DFT results

HSE06 run on BaAgSe₂O₆ (C2/c, no. 15) finished: maximum absolute site-projected moment within Ag spheres = 0.48 μ_B, maximum absolute site-projected moment within O spheres = 0.11 μ_B
r2SCAN run on Ga₃Nd₅ (I4/mcm, no. 140) finished: mean atomic volume = 28.3 A^3/atom
HSE06 run on C₉H₁₄Br₄ (P-1, no. 2) finished: theoretical minimum vertical gap between the valence and conduction bands = 4.85 eV, theoretical SOC-corrected band gap = 4.73 eV
HSE06 run on dolomite (CaMgC₂O₆), Pm_{Ca} (remark: 4f levels left out) finished: (+/0) CTL above the VBM = 5.51 eV, donor ionization energy (+/0) = 1.71 eV, acceptor ionization energy (0/-) = 5.75 eV, (0/-) CTL below the CBM = 1.46 eV, (-/2-) CTL above the VBM = 6.80 eV, (-/2-) CTL below the CBM = 0.41 eV
r2SCAN+rVV10 run on CuYSrTeSe₂ (Cmcm, no. 63) finished: number of electrons in occupied 4d states per Y atom = 1.9, number of electrons in occupied 3d states per Cu atom = 9.8, Cu 3d-band center vs. VBM (occupied states) = -2.23 eV, number of electrons in occupied 5s states per Te atom = 1.7, Te 5s-band center vs. VBM (occupied states) = -11.28 eV, number of electrons in occupied 5p states per Te atom = 4.9
r2SCAN+rVV10 run on W₂Te₃ (P2₁/m, no. 11) finished: net magnetic moment μ = 0.00 μ_B/atom
r2SCAN run on PtSnGe (F-43m) (remark: metallic, and in good metals electrons carry most of the heat) finished: electron thermal conductivity k_e at 300 K (WF law) = 39 W/(m K), B/G ratio = 6.05, longitudinal wave speed c_L = 3.69 km s⁻¹, transverse wave speed c_T = 1.36 km s⁻¹, mean sound speed = 1.54 km s⁻¹, Debye temperature T_D = 168 K, minimum phonon thermal conductivity = 0.48 W/(m K)
r2SCAN run on Zr3O (P6322), at 300 K (remark: metallic, and in good metals electrons carry most of the heat; the lattice part leaves out scattering by electrons, so may be too high) finished: electron thermal conductivity k_e at 300 K (WF law) = 6.6 W/(m K), κ_ph = 11 W/(m K), monoisotopic lattice thermal conductivity = 13 W/(m K), lattice thermal conductivity at a grain size of 100 nm = 7.7 W/(m K), lattice thermal diffusivity (D_lat) = 5.6 mm²/s, volumetric heat capacity at constant volume = 2.06 MJ/(m³ K), heat-capacity-weighted mean anharmonic linewidth relative to frequency (%) = 0.52
HSE06 with spin–orbit coupling run on Be₂MgP₂ (P-3m1, no. 164), negative charge carriers (e⁻) finished: thermoelectric power at 600 K and a carrier density of 1e+18 cm⁻³ = -494 μV K⁻¹, thermoelectric power at 600 K and a carrier density of 1e+19 cm⁻³ = -298 μV K⁻¹, thermoelectric power at 600 K and a carrier density of 1e+20 cm⁻³ = -124 μV K⁻¹
r2SCAN run on γ-ErH₃ (remark: has imaginary modes) finished: minimum phonon frequency (negative if imaginary) = -279 cm^-1
r2SCAN+U run on Mo₂CaO₄ (Fd-3m, no. 227) finished: mean atomic volume = 13.6 A^3/atom
r2SCAN run on PdNi₂Ca (R-3m, no. 166) finished: net magnetic moment μ = 0.25 μ_B/atom
r2SCAN run on ilmenite TiMgO₃ finished: mean atomic volume = 10.2 A^3/atom; vs experiment: volume 10.26 Å³/atom (diffraction)
r2SCAN+rVV10 run on Sr₃BaSb₃ (P2₁3, no. 198) finished: avg. Bader charge (Ba) = 1.22 e, avg. Bader charge (Sr) = 1.38 e, avg. Bader charge (Sb) = -1.79 e
r2SCAN+rVV10 with HSE06 band edges run on Cd₄MgTe₅ (I-4m2, no. 119), Al_{Mg}, in the growth regime where the defect forms most readily finished: formation energy for E_F in the middle of the band gap = -0.08 eV
r2SCAN run on Ag₃GeSe₂S₂ (C2, no. 5), at 300 kelvin finished: 3rd-order/2nd-order force ratio in percent for thermal displacements with classical statistics = 26, 100 × τ_4ph⁻¹/τ_total⁻¹ for heat-carrying modes = 28, percentage contribution of tunneling to thermal conductivity = 15